How well do first-principles methods describe tetragonal PbTiO3 (P4mm)?

Lattice constant c
- calculated, DFT-LDA: 4.054 Å
- calculated, PBE+D3: 4.372 Å
- calculated, vdW-DF3-opt2: 4.216 Å
- calculated, r²SCANh: 4.491 Å
- calculated, revTPSS: 4.08 Å
- calculated, HSE06+D3: 4.137 Å
- calculated, r2SCAN meta-GGA: 4.364 Å
- calculated, DFT (PBEsol): 4.194 Å
- calculated, PBE0: 4.667 Å
- calculated, rev-vdW-DF2: 4.208 Å
- calculated, LAK: 4.748 Å
- calculated, DFT (PBE): 4.761 Å
- calculated, optB88-vdW: 4.408 Å
- calculated, HSE06 hybrid DFT: 4.68 Å
- expt.: 4.156 Å (tetragonal perovskite, single crystal, 298 K, neutron diffraction)
- expt.: 4.157 Å (295 K, experimental ambient value quoted from Joseph et al.)

Debye temperature
- calculated, MACE-MPA-0 (machine-learned potential): 331.7 K
- calculated, DFT (PBE): 316.9 K
- calculated, r2SCAN meta-GGA: 327.7 K
- calculated, rev-vdW-DF2: 348.3 K
- calculated, PET-MAD-S 1.6+D3(BJ) (machine-learned potential): 352.3 K
- calculated, PBE+U: 314.5 K
- calculated, PET-OMAD-S (machine-learned potential): 329.3 K
- calculated, DFT-LDA: 383.5 K
- calculated, DFT (PBEsol): 343.8 K
- expt.: 337 K (polycrystal, calorimetric, specific heat)

C13
- calculated, PET-MAD-S 1.6+D3(BJ) (machine-learned potential): 69.95 GPa
- calculated, PBE+U: 46.69 GPa
- calculated, r2SCAN meta-GGA: 65.2 GPa
- calculated, DFT (PBE): 47.24 GPa
- calculated, rev-vdW-DF2: 72.6 GPa
- calculated, DFT (PBEsol): 75.06 GPa
- calculated, PET-OMAD-S (machine-learned potential): 71.34 GPa
- calculated, MACE-MPA-0 (machine-learned potential): 44.07 GPa
- calculated, DFT-LDA: 87.26 GPa
- expt.: 70 GPa (tetragonal)
- expt.: 99 GPa (single crystal, Brillouin scattering)
- expt.: 77 GPa (single crystal, Brillouin scattering)

Static dielectric constant
- calculated, DFT (PBE): 32.92
- calculated, HSE06 hybrid DFT: 30
- calculated, r2SCAN meta-GGA: 39.97
- calculated, revPBE+U: 25.93
- calculated, DFT (PBEsol): 77.68
- calculated, r²SCAN+rVV10: 69.5
- expt.: 200 (perovskite, approximate value)
- expt.: 203 (eps33, constant stress, poled)
- expt.: 190 (ceramic, bulk)

Poisson's ratio
- calculated, PET-MAD-S 1.6+D3(BJ) (machine-learned potential): 0.251
- calculated, MACE-MPA-0 (machine-learned potential): 0.263
- calculated, DFT (PBE): 0.251
- calculated, DFT-LDA: 0.267
- calculated, PET-OMAD-S (machine-learned potential): 0.262
- calculated, PBE+U: 0.24
- calculated, rev-vdW-DF2: 0.252
- calculated, r2SCAN meta-GGA: 0.25
- calculated, DFT (PBEsol): 0.259
- expt.: 0.2 (tetragonal perovskite)

Entropy at 300 K
- calculated, DFT (PBEsol): 124.1 J/(K mol PbTiO3)
- calculated, r2SCAN meta-GGA: 120.3 J/(K mol PbTiO3)
- calculated, PET-OMAD-S (machine-learned potential): 126.8 J/(K mol PbTiO3)
- expt.: 112 J/(mol K) (standard entropy, 298 K)
- expt.: 111.9 J/(mol K) (standard entropy, macedonite, 298.15 K)

Volume
- calculated, PBE0: 13.54 Å³/atom
- calculated, rev-vdW-DF2: 12.81 Å³/atom
- calculated, r2SCAN meta-GGA: 13.23 Å³/atom
- calculated, HSE06 hybrid DFT: 13.58 Å³/atom
- calculated, optB86b-vdW: 12.77 Å³/atom
- calculated, MACE-MPA-0+D3(BJ) (machine-learned potential): 13.36 Å³/atom
- calculated, revTPSS: 12.37 Å³/atom
- calculated, revPBE: 14.71 Å³/atom
- calculated, DFT (PBEsol): 12.59 Å³/atom
- calculated, DFT (PBE): 14.05 Å³/atom
- calculated, DFT-LDA: 12.08 Å³/atom
- calculated, PET-MAD-S 1.6+D3(BJ) (machine-learned potential): 12.57 Å³/atom
- calculated, r²SCAN+D4: 12.94 Å³/atom
- calculated, PBE+U: 13.89 Å³/atom
- expt.: 12.66 Å³/atom (90 K, diffraction)
- expt.: 12.63 Å³/atom (diffraction)

C44
- calculated, PET-OMAD-S (machine-learned potential): 54.01 GPa
- calculated, DFT (PBE): 34.12 GPa
- calculated, rev-vdW-DF2: 58.13 GPa
- calculated, DFT-LDA: 62.59 GPa
- calculated, DFT (PBEsol): 56.51 GPa
- calculated, PET-MAD-S 1.6+D3(BJ) (machine-learned potential): 56.55 GPa
- calculated, PBE+U: 36.65 GPa
- calculated, r2SCAN meta-GGA: 51.3 GPa
- calculated, MACE-MPA-0 (machine-learned potential): 32.95 GPa
- expt.: 65.1 GPa (Brillouin scattering)
- expt.: 69 GPa (tetragonal)
- expt.: 65 GPa (perovskite, 300 K, Brillouin scattering)

Density
- calculated, HSEsol: 7.95 g/cm³
- calculated, rev-vdW-DF2: 7.859 g/cm³
- calculated, DFT (PBEsol): 7.997 g/cm³
- calculated, HSE06 hybrid DFT: 7.41 g/cm³
- calculated, r²SCANh: 7.64 g/cm³
- calculated, r²SCAN+U: 7.6 g/cm³
- calculated, rVV10: 7.445 g/cm³
- calculated, DFT (PBE): 7.162 g/cm³
- calculated, r2SCAN meta-GGA: 7.6 g/cm³
- calculated, r²SCAN+rVV10: 7.96 g/cm³
- calculated, B3LYP: 6.97 g/cm³
- expt.: 7.9 g/cm³ (single crystal)

C12
- calculated, r2SCAN meta-GGA: 101 GPa
- calculated, DFT (PBE): 80.8 GPa
- calculated, PET-MAD-S 1.6+D3(BJ) (machine-learned potential): 104.3 GPa
- calculated, DFT (PBEsol): 104.2 GPa
- calculated, rev-vdW-DF2: 102 GPa
- calculated, MACE-MPA-0 (machine-learned potential): 81.11 GPa
- calculated, PET-OMAD-S (machine-learned potential): 99.98 GPa
- calculated, DFT-LDA: 114.8 GPa
- calculated, PBE+U: 81.43 GPa
- expt.: 90 GPa (tetragonal)
- expt.: 97 GPa (perovskite, 300 K, Brillouin scattering)